formula; space group; system; theory; remark; result; observed
monoclinic ordered CdGeP₁.₅As₀.₅; No. 5; -; HSE06; -; average volume per atom 23.2 Å³ per atom; -
rhombohedral BrH₄La₂; No. 166; -; r²SCAN+rVV10; the crystal is unstable; energy liberated by reaction with solid Al 0.98 eV per Al atom; -
tetragonal LiO₄PZn; No. 82; +1% uniaxial strain parallel to [100]; r²SCAN; -; "lowest zone-centre optic mode frequency (negative when imaginary) 172.5 cm-1; mean clamped-ion dielectric constant 2.592; orientationally averaged refractive index in the long-wavelength limit 1.610"; -
cubic AgBiBr₆Fr₂; No. 225; -; r²SCAN + SOC; -; "SOC-induced valence-band spin splitting 0.00 meV; valence-band spin-splitting coefficient α 0.00 eV Å; conduction-electron spin splitting 0.00 meV; conduction-band spin-splitting coefficient α 0.00 eV Å"; -
rhombohedral Ga₂O₃; No. 160; -; r²SCAN shifted to the HSE06 gap; -; "n(E ⊥ c) at 589 nm 1.96; refractive index for 589 nm light polarised parallel to the c-axis 1.91"; "Ga2O3 (C2/m): refractive index 1.93; Ga2O3 (β, C2/m): refractive index 1.95 (at 589 nm)"
hexagonal CHfSbZr; No. 186; -; r²SCAN; -; ρ × λ (worst axis) 18.1 ×10⁻¹⁶ Ω m²; -
Zr2TeS3; C2/m; -; HSE06; -; "computed direct gap E_g^dir 0.57 eV; computed band gap in the presence of spin-orbit coupling 0.39 eV; computed E_g^dir (with SOC) 0.52 eV"; -
hexagonal CrN; No. 187; -; r²SCAN; -; "ε_2^inter(0.5 eV) 30; ε_2^inter(0.75 eV) 21; ε_2^inter(1 eV) 26; ε_2^inter(1.25 eV) 18; ε_2^inter(1.5 eV) 16; ε_2^inter(2 eV) 17"; -
Lu2C3N6; C2/m; on the lattice of Y2C3N6; HSE06; -; computed band gap 3.65 eV; -
orthorhombic AlO₅Ti₂; No. 63; -; r²SCAN+U; -; "shear modulus 83 GPa; Young's modulus 219 GPa"; -
tetragonal AsCeMnO; No. 129; at T = 300 K; r²SCAN; -; "median group velocity v_g of the heat carriers in the most thermally resistive direction 1.6 km s⁻¹; τ_median of heat carriers along the axis of smallest κ 56 ps"; -
triclinic CuLi₃S₆U₂; No. 2; -; HSE06; -; computed band gap 2.15 eV; -
cubic AgCo₆Y₁₂ (110) surface; No. 204; -; r²SCAN; -; r2SCAN E_ads(CH₄, molecular) -0.23 eV; -
Mg₂Sn(111)/As₂Se₃(010) heterostructure; -; -; r²SCAN+rVV10 with HSE06 band edges; -; "VBM of Mg₂Sn relative to As₂Se₃ 1.56 eV; CBM of Mg₂Sn relative to As₂Se₃ -0.368 eV"; -
hexagonal LaMgZn; No. 187; -; r²SCAN; -; "average Bader charge of La 0.94 e; average Bader charge of Mg 0.83 e; average Bader charge of Zn -1.77 e"; -
monoclinic BiLaO₄; No. 15; at T = 600 K; r²SCAN; -; "3rd-order/2nd-order force ratio in percent for thermal displacements with classical statistics 23; Γ_4ph as a percentage of Γ_total for heat-carrying phonons 9; coherences' conductivity κ_C as a percentage of total lattice thermal conductivity 19"; -
PtGa; P213; (210) surface, ending in PtGa over PtGa and PtGa; r²SCAN; -; "surface relaxation Δz of the outer Pt atoms (relative to the slab center, outward positive) -0.18 Å; surface relaxation Δz of the outer Ga atoms (relative to the slab center, outward positive) 0.03 Å"; -
cubic AsB; -; H-vacancy pair (Hᵢ–V_B); HSE06; -; "E_bind for p-type limit, E_F = E_v (energy cost of separating the pair) 1.98 eV; E_bind for E_F = E_v + E_g/2 (energy cost of separating the pair) 2.72 eV; E_bind for n-type limit, E_F = E_c (energy cost of separating the pair) 1.63 eV; E_bind for neutral defects (energy cost of separating the pair) 2.61 eV"; -
trigonal HfMo₂N₄Nb; No. 164; ordered P-3m1 structure with 0% unlike-atom pairs; GGA-PBEsol; -; "crystallographic density D_x 10.43 g cm⁻³; ⟨d_NN⟩ 2.158 Å; a 2.959 Å; unit-cell edge length c 21.81 Å"; -
tetragonal ordered ZrPdCuGa₀.₅Al₀.₅; No. 115; neutral Pd-on-Cu antisite (Pd_Cu), pure-element reservoirs, 32-atom supercell; PET-OMAD-S (machine-learned potential); -; defect formation enthalpy ΔH_f -0.79 eV; -
monoclinic Br₄OTlU; No. 12; -; r²SCAN+rVV10; -; "energy above the convex hull 0.0 meV/atom; cohesive energy 4.22 eV atom⁻¹; crystallographic density D_x 6.20 g cm⁻³; ΔH_f (incl. SOC) -1.768 eV atom⁻¹"; -
interface of KNbₓSb₁₋ₓO₃ (x = 0.5) with BaZrₓTi₁₋ₓO₃ (x = 0.25) on a (001) KNb₀.₅Sb₀.₅O₃ substrate; -; -; a dielectric-dependent hybrid + SOC; -; "VBM of KNb₀.₅Sb₀.₅O₃ relative to BaZr₀.₂₅Ti₀.₇₅O₃ -0.263 eV; computed band gap of KNb₀.₅Sb₀.₅O₃ 4.527 eV; computed band gap of BaZr₀.₂₅Ti₀.₇₅O₃ 3.464 eV"; -
trigonal CuMnNaTe₂; No. 156; -; LDA; -; magnetization M 1.00 Bohr magnetons per atom; -
tetragonal AsAuMnO; No. 129; -; r²SCAN; -; "average Bader volume per Mn atom 11.8 Å³; average Bader volume per Au atom 22.0 Å³; average Bader volume per As atom 25.5 Å³; average Bader volume per O atom 15.1 Å³"; -
triclinic CrS₆Ti₂Tl₂; No. 2; -; r²SCAN shifted to the HSE06 gap; -; "589 nm refractive index along an indicatrix axis inclined at 33° to b 1.91; refractive index at 589 nm at 22° to the c axis 3.21; refractive index at 589 nm in a direction 27° from the a axis 3.49"; -
FePt2Zn; P4/mmm; +1.2% biaxial strain in the (001) plane; LDA; -; magnetization M 0.84 Bohr magnetons per atom; -
orthorhombic FeGeOSe; No. 29; -; r²SCAN; -; average volume per atom 19.1 Å³ per atom; -
cubic CoSnV₆; No. 200; -; r²SCAN; -; N(E_F) with SOC 1.15 per eV per atom; -
tetragonal Li₂S₄SnSr; No. 121; -; an estimate of Ce³⁺'s light (r²SCAN+U ΔSCF and a learned potential's force constants, scaled to measurement); -; estimated Ce³⁺ 5d→4f emission energy 3.21 eV; -
AsSBr; P21/c; at 600 K; r²SCAN+rVV10; -; "frequency below which phonons contribute 50% of κ_L 32 cm-1; frequency below which phonons contribute 90% of κ_L 94 cm-1"; -
monoclinic At₂Cs₅H₃; No. 12; -; r²SCAN+rVV10; -; "energy above the convex hull 37 meV/atom; crystallographic density D_x 4.23 g cm⁻³; ΔH_f (incl. SOC) -0.745 eV atom⁻¹"; -
Si–H glass (88 at.% Si and 12 at.% H, 2.167 g/cc); -; -; r²SCAN+rVV10; a learned potential made the glass; "Young's modulus 99.601 GPa; average bond length 2.359 Å; formation energy per atom (E_form) 0.249 eV atom⁻¹; hydrostatic pressure P -0.124 GPa"; -